DFT results

InTaO4 (I41/a), on the lattice of BiTaO4 by DFT-r2SCAN (remark: without LO-TO splitting) → top zone-centre optical mode 741 cm⁻¹; vs measured: unstrained InTaO4 (P2/c): highest zone-centre phonon = 829 cm⁻¹ (powder, Raman scattering)
α-As2Se3, -1% uniaxial strain along [001] by r2SCAN+D3(BJ) (remark: without LO-TO splitting) → top zone-centre optical mode 285 cm⁻¹
half-Heusler TiIrSb, at 2 GPa by DFT-r2SCAN (remark: without LO-TO splitting) → top zone-centre optical mode 235 cm⁻¹
HfPtGa (P-6m2, #187) by PBEsol+SOC (remark: without LO-TO splitting) → top zone-centre optical mode 233 cm⁻¹
Pb2(C2O4)Cl2 (C2/m, #12) by DFT-r2SCAN (remark: without LO-TO splitting) → top zone-centre optical mode 1650 cm⁻¹
Dy(OH)2Cl (P21/m) by r2SCAN+rVV10 (remark: without LO-TO splitting) → top zone-centre optical mode 3713 cm⁻¹
TaVCo6 (Cmmm, #65) by SevenNet-0 (machine-learned potential) (remark: without LO-TO splitting) → top zone-centre optical mode 251 cm⁻¹
Li2SnF6 (P42/mnm, #136) by DFT-r2SCAN (remark: without LO-TO splitting) → top zone-centre optical mode 616 cm⁻¹
H4GeNCl3 (R3, #146), at 2 GPa by HSE06+D3 (remark: without LO-TO splitting) → top zone-centre optical mode 3447 cm⁻¹
PbZn3Se4 (P-43m, #215) by DFT-r2SCAN (remark: without LO-TO splitting) → top zone-centre optical mode 184 cm⁻¹
27R-SiC (R3m), +3% uniaxial strain along [1-100] by MACE-MPA-0 (machine-learned potential) (remark: without LO-TO splitting) → top zone-centre optical mode 863 cm⁻¹; vs measured: unstrained SiC (3C (zinc blende), F-43m): highest zone-centre phonon = 797.5 cm⁻¹ (292 K, FTIR reflectance)
Nb4WC2N3 (P-6m2, #187) by MACE-MPA-0 (machine-learned potential) (remark: without LO-TO splitting) → top zone-centre optical mode 603 cm⁻¹
double perovskite Ba2MgWO6 (Fm-3m, #225) by revTPSS (remark: without LO-TO splitting) → top zone-centre optical mode 802 cm⁻¹; vs measured: highest zone-centre phonon = 812 cm⁻¹ (powder, Raman)
ordered Zr0.75Ti0.25O2 (P1, #1) by r2SCANh (remark: without LO-TO splitting) → top zone-centre optical mode 783 cm⁻¹
K2TiF6 (Fm-3m, #225) by DFT-r2SCAN (remark: has imaginary modes; without LO-TO splitting) → top zone-centre optical mode 608 cm⁻¹; vs measured: K2TiF6 (trigonal, P-3m1): highest zone-centre phonon = 614 cm⁻¹ (powder, Raman and INS)
SrPdP (P63/mmc, #194) by DFT-r2SCAN (remark: without LO-TO splitting) → top zone-centre optical mode 305 cm⁻¹
MnIn2Se2S2 (C2, #5) by r2SCAN+rVV10 (remark: without LO-TO splitting) → top zone-centre optical mode 311 cm⁻¹
Ti3Zn2Ga (P4/mmm, #123), +0.75% biaxial strain in the (001) plane by DFT-HSE06 (remark: without LO-TO splitting) → top zone-centre optical mode 251 cm⁻¹
TaNiSi2 (Cmcm, #63) by DFT-PBEsol (remark: doubtful: it relaxed to a cell whose proportions differ from the given one's by over 8%; without LO-TO splitting) → top zone-centre optical mode 526 cm⁻¹
CaBiRuO6 (P-31c, #163) by DFT-r2SCAN (remark: without LO-TO splitting) → top zone-centre optical mode 656 cm⁻¹
PdNiCuIn (Pmmm, #47) by DFT (LDA) (remark: without LO-TO splitting) → top zone-centre optical mode 242 cm⁻¹
Sc3GeSe2 (Immm, #71) by DFT-PBEsol (remark: without LO-TO splitting) → top zone-centre optical mode 261 cm⁻¹
ordered In0.125Al0.875N (Cm, #8) by r2SCANh (remark: without LO-TO splitting) → top zone-centre optical mode 769 cm⁻¹
GdGaGe2O7 (P21/c) by DFT-r2SCAN (remark: without LO-TO splitting) → top zone-centre optical mode 902 cm⁻¹